Simulation summary

r²SCAN+U+rVV10 run on aluminum vanadium chloride Al2VCl8 (space group #15) finished: computed smallest direct band-gap energy E_g,dir = 3.49 eV
r2SCAN run on scandium titanium oxide Sc2Ti2O7 (space group #12) finished: computed smallest direct band-gap energy E_g,dir = 4.34 eV
HISS run on lead manganese oxide Pb2MnO4 (space group #114), structure optimized with r2SCAN+U finished: computed smallest direct band-gap energy E_g,dir = 3.08 eV
HSE06 run on TlCuCd2As2Se6 (space group #121) finished: computed smallest direct band-gap energy E_g,dir = 1.80 eV
r²SCAN+U run on cerium plutonium oxide CePuO5 (space group #15) finished: computed smallest direct band-gap energy E_g,dir = 1.22 eV, computed E_g (with SOC) = 1.07 eV
HSE06 run on Rb3K(O2)4 (space group #121) finished: computed smallest direct band-gap energy E_g,dir = 2.56 eV
HSE06 run on cupric tungstate (space group #2) finished: computed smallest direct band-gap energy E_g,dir = 3.93 eV, computed E_g (with SOC) = 3.90 eV [lab value: CuWO4 (triclinic, wolframite-related, P-1): band gap = 2.3 eV (300 K, optical absorption)]
r²SCAN+U+rVV10 run on cesium bismuth copper bromide CsBiCuBr6 (space group #1) finished: computed smallest direct band-gap energy E_g,dir = 0.82 eV, computed E_g (with SOC) = 0.60 eV
HSE06 run on AgMnH2Cl8 (space group #12) finished: computed smallest direct band-gap energy E_g,dir = 1.60 eV
HSE06 run on Ba12FeSi3S20 (space group #6) finished: computed smallest direct band-gap energy E_g,dir = 1.00 eV
r²SCAN+rVV10 run on potassium magnesium chloride K2MgCl4 (space group #139) finished: computed smallest direct band-gap energy E_g,dir = 5.94 eV
HSE06 run on C15H17BrN2O4 (space group #4) finished: computed smallest direct band-gap energy E_g,dir = 5.59 eV, computed E_g (with SOC) = 5.56 eV
HSE06 run on cesium silver gallium fluoride Cs2AgGa3F12 (space group #166) finished: computed smallest direct band-gap energy E_g,dir = 4.86 eV, computed E_g (with SOC) = 4.76 eV
HSE06 run on AlGeTe (space group #164) finished: computed smallest direct band-gap energy E_g,dir = 1.54 eV, computed E_g (with SOC) = 1.19 eV
r2SCAN run on lanthanum scandium molybdenum oxide LaScMoO6 (space group #149) finished: computed smallest direct band-gap energy E_g,dir = 2.94 eV
HSE06 run on boric oxide (space group #60) finished: computed smallest direct band-gap energy E_g,dir = 10.82 eV
HSE06 run on V2O4F (space group Cc) finished: computed smallest direct band-gap energy E_g,dir = 2.85 eV
HSE06 run on CaAg2SiS4 (space group I222) finished: computed smallest direct band-gap energy E_g,dir = 2.04 eV, computed E_g (with SOC) = 1.46 eV
HSE06 run on bismuth scandium oxide (space group #161) finished: computed smallest direct band-gap energy E_g,dir = 4.36 eV
r²SCAN+rVV10 run on rubidium lithium plutonium sulfide RbLiPuS3 (space group #63) finished: computed smallest direct band-gap energy E_g,dir = 0.65 eV